compound	symmetry	case	functional	remark	result	experimental value
TaNa$_{3}$Te$_{4}$	P$\bar{4}$3m	-	r2SCAN+rVV10	-	density 3.05 g/cm³; energy above competing phases 113 meV/atom; cohesive energy 3.37 eV/atom	-
FeSb2	Pnnm	-	WC	doubtful: it includes the strain energy of another functional's geometry	formation energy -0.10 eV per atom	formation enthalpy -15.1 kJ/mol, or -0.0522 eV/atom (298 K)
InBaLiAs$_{2}$	P2$_{1}$/c	-	hybrid DFT (HSE06)	-	calculated least direct gap 1.57 eV	-
MgAgAlSb2	P-4m2	-	DFT (r2SCAN)	-	magnetic moment 0.00 μB per atom	-
AlNbTi$_{2}$	Fm$\bar{3}$m	-	DFT (r2SCAN)	-	volume 16.7 Å³ per atom	-
zirconia	P$\bar{3}$m1	-	HSE06+D3	-	calculated least direct gap 6.04 eV; density 5.03 g/cm³	ZrO2 (monoclinic, P21/c): smallest direct gap 5.3 eV (electron energy loss spectroscopy); ZrO2 (phase not stated): density 6.1 g/cm³ (ceramic, approximate value)
MnNa$_{4}$H$_{6}$	Im$\bar{3}$m	-	DFT (r2SCAN)	-	density 1.71 g/cm³; cohesive energy 2.13 eV/atom	-
silica	P2$_{1}$	(1 0 0) surface, 8.7 Å film	revTPSS	-	surface ionization energy 8.30 eV	SiO2 (amorphous): surface ionisation energy 9.4 eV
lanthanum metaborate	C2/c	-	DFT (PBE)	-	volume 10.8 Å³ per atom	volume 10.53 Å³/atom (diffraction)
PbMg$_{3}$Se$_{4}$	P$\bar{4}$3m	-	GW (G₀W₀@PBE)	-	calculated band gap 2.38 eV	-
TaBaN$_{2}$	P4/nmm	-	DFT (r2SCAN)	-	magnetic moment 0.11 μB per atom	-
AlNb	P$\bar{3}$m1	-	DFT (PBEsol)	-	lowest optical phonon at the zone centre (negative if imaginary) -49.05 cm⁻¹	-